Simulation summary

At the HSE06 with spin–orbit coupling level, electrons in monoclinic CaMgGe₂O₆ in C2/c shows a S at carrier concentration 1e+18 cm⁻³ and T = 600 K of -465 μV/K, a S at carrier concentration 1e+19 cm⁻³ and T = 600 K of -271 μV/K and a S at carrier concentration 1e+20 cm⁻³ and T = 600 K of -105 μV/K.
According to r2SCAN+rVV10, orthorhombic SrLaAuTe₃ in Cmcm has a mean atomic volume of 32 Å³ per atom.
According to DFT (r2SCAN), monoclinic SmPuN₂Br in P2₁/m has an effective mass of electrons of 12.00 m_e.
At the DFT (r2SCAN) level, LiBeSb in P63mc shows a Raman shift Δν̃ of the most intense peak of 375 cm^-1, a % of total integrated Raman intensity in the dominant peak of 74, a scattering efficiency of the strongest Raman-active phonon of 2900 ×10⁻⁹ per cm per sr, a Raman scattering efficiency dS/dΩ summed over all modes of 4000 ×10⁻⁹ per cm per sr and a mean ε∞ of 11.73.
At the DFT (r2SCAN) level, monoclinic Tl₂AlPu₃O₁₂ in C2/m shows a mean atomic volume of 17 Å³ per atom.
According to DFT (r2SCAN), trigonal Mg₃Au in P3̄c1 has a mean atomic volume of 20 Å³ per atom. Experimentally, it has a volume of 19.73 Å³/atom (diffraction).
At the HLE17 level, monoclinic AgGaSeTe in Cc (at 1.5 gigapascals) shows a calculated minimum direct energy gap of 1.032 eV.
At the DFT (r2SCAN) level, monoclinic Y₂Co₂Ga in C2/c shows a magnetic moment of 0.0 μB/atom.
According to r2SCAN+U, triclinic CeHfV₂O₆ in P1 has an average QTAIM charge of Ce of 2.11 e, an average QTAIM charge of Hf of 2.66 e, an average QTAIM charge of V of 1.74 e and an average QTAIM charge of O of -1.37 e.
At the r2SCAN+U level, K3Mg2VF9 in P-3m1 shows an energy above the convex hull of 0.0 meV/atom and a theoretical density of 3.28 g/cc.
At the DFT (r2SCAN) level, monoclinic Sc₆TeSe₅ in C2/m shows an elastic constant C46 of 27.2 GPa.
According to r2SCAN with HSE06 band edges, the point defect Zr_La in trigonal lanthanum oxyselenide in P3̄m1 (at the defect's most favorable μ limit) has a formation energy E_f of the defect with charge +2 for a Fermi level at the top of the valence band of -1.52 eV and a formation energy E_f of the defect with charge +1 for a Fermi level at the top of the valence band of -1.83 eV.
At the HSE06 with spin–orbit coupling level, holes in monoclinic In₂AlAsSe₃ in Cm shows a S at carrier concentration 1e+18 cm⁻³ and T = 600 K of 644 μV/K, a S at carrier concentration 1e+19 cm⁻³ and T = 600 K of 446 μV/K, a S at carrier concentration 1e+20 cm⁻³ and T = 600 K of 249 μV/K and a S at carrier concentration 1e+21 cm⁻³ and T = 600 K of 68 μV/K.
At the HSE12 level, trigonal Sn₂CdS₂Se in P3m1 (in the Pb₂CdS₂Se lattice) shows a calculated minimum direct energy gap of 0.918 eV.
According to DFT (r2SCAN), Sc6MnSb2 in P-62m has an unscreened plasma energy of the conduction electrons of 1.63 eV, a lowest principal unscreened plasma frequency of 1.34 eV, a first (lowest) plasmon energy of 14.71 eV, a solar absorptance of an opaque sample of 51 %, a visible light transmittance of a 10 nm film of 37 % and a width of the hyperbolic region of 0.00 eV.
According to DFT (r2SCAN), orthorhombic ThGa in Pnma has a volume-normalized absorption cross section of a small nanosphere in water (400–700 nm) of 13 μm²/μm³ and a volume-normalized absorption cross section of a small nanosphere in water (700–1350 nm) of 4.0 μm²/μm³.
At the DFT (r2SCAN) level, Cs3AgCd2F9 in P-3m1 shows a bare plasma frequency ωpl of 0.86 eV, a root mean square (RMS) electron velocity on the Fermi surface of 1.66 ×10⁵ m/s, a product of resistivity and mean free path of 116 ×10⁻¹⁶ Ω m², a plasma frequency along the direction where it is lowest of 0.43 eV, a maximum plasma frequency of 1.01 eV and a figure of merit ρλ along the optimal transport axis of 85.2 ×10⁻¹⁶ Ω m².
At the r2SCAN with spin–orbit coupling level, orthorhombic YVO₃ in Imma shows a magneto-crystalline anisotropy energy density K_MCA of 0.080 MJ/m³ and a magnetocrystalline anisotropy energy of 0.028 meV per magnetic atom.
At the hybrid DFT (HSE06) level, YAl2N3 in Imm2 shows a calculated Eg of 3.0 eV.
At the hybrid DFT (HSE06) level, the Ga_Al–V_Al center in θ-aluminium oxide shows an E(+/0) - E_VBM of 0.34 eV, an E_CBM - E(+/0) of 6.22 eV, an E(0/−) - E_VBM of 1.16 eV, an E_CBM - E(0/−) of 5.41 eV, an E(−/2−) - E_VBM of 1.57 eV and an E_CBM - E(−/2−) of 5.00 eV.
At the vdW-DF2 level, Co2SSe in I-42d shows a lowest optical phonon frequency at Γ (imaginary shown as negative) of 20.92 cm^-1.
At the DFT (r2SCAN) level, orthorhombic LaMg₃Al₂ in Immm shows a mean Bader basin volume V_Bader of La of 26.2 Å3 and a mean Bader basin volume V_Bader of Mg of 9.8 Å3.
At the MGGAC level, cubic Rb₂LiPF₆ in Fm3̄m shows a calculated minimum direct energy gap of 4.927 eV.
According to r2SCAN+rVV10, TlV3O6(SeO3)2 in P63 has a mean Bader basin volume V_Bader of Tl of 30.4 Å3, a mean Bader basin volume V_Bader of V of 6.4 Å3, a mean Bader basin volume V_Bader of Se of 15.1 Å3 and a mean Bader basin volume V_Bader of O of 13.6 Å3.
According to r2SCAN+rVV10, 1L-MoSi₂N₄/1L-MoSSe has an Eb of 18.95 meV/Å^2, a d_interlayer of 3.376 Å and an interface dipole potential step of -0.151 eV.
According to r2SCAN+rVV10, monoclinic TlCu₂BrCl₂ in P2₁/m has a mean atomic volume of 23 Å³ per atom.
At the DFT (r2SCAN) level, MgMnPt2 in I4/mmm shows an absorptive part of the interband relative permittivity at 3 eV of 13 and an absorptive part of the interband relative permittivity at 5 eV of 7.5.
According to DFT-PBEsol, Lu3Zr2N4 in P-3m1 has an elastic modulus C33 of 293.9 GPa, an elastic modulus C44 of 20.95 GPa and a Poisson's ratio (Voigt–Reuss–Hill average) of 0.331.
According to r2SCAN with spin–orbit coupling, holes in BaAu2F8 in I-4 (remark: The holes are so heavy that they may hop rather than move in bands, which the calculation assumes) has a S at carrier concentration 1e+18 cm⁻³ and T = 300 K of 783 μV/K, a S at carrier concentration 1e+19 cm⁻³ and T = 300 K of 585 μV/K, a S at carrier concentration 1e+20 cm⁻³ and T = 300 K of 386 μV/K and a S at carrier concentration 1e+21 cm⁻³ and T = 300 K of 186 μV/K.
According to DFT (r2SCAN), Y3NiRh2In3 in P-62m has a Rh-site Vzz of 11.7 ×10²¹ V/m², a Rh quadrupolar asymmetry parameter ηQ of 0.00, an In-site Vzz of 1.59 ×10²¹ V/m², an In quadrupolar asymmetry parameter ηQ of 0.67, an In quadrupolar coupling constant CQ (absolute value) of 29.7 MHz and a highest nuclear quadrupole resonance frequency of indium of 4.77 MHz.
At the PET-MAD-S 1.6 (machine-learned potential) level, rhombohedral CsTcCl₆ in R3̄m (remark: without LO-TO splitting) shows a maximum zone-center phonon frequency (no LO-TO splitting) of 354 cm^-1.
According to DFT (LDA), rhombohedral In₂Ga₃As₂Sb₃ in R3m has a mean atomic volume of 28 Å³ per atom.